Formula	Space group	Method	Vibrationally corrected equilibrium volume at 300 K (machine learning interatomic potential) [A^3/atom]	lab value
Mn-Ni compound MnNi3	Pm-3m	a learned potential, at 300 K with vibrations, on a structure that the potential relaxed and DFT didn't	11.43	volume = 11.60 Å³/atom (diffraction)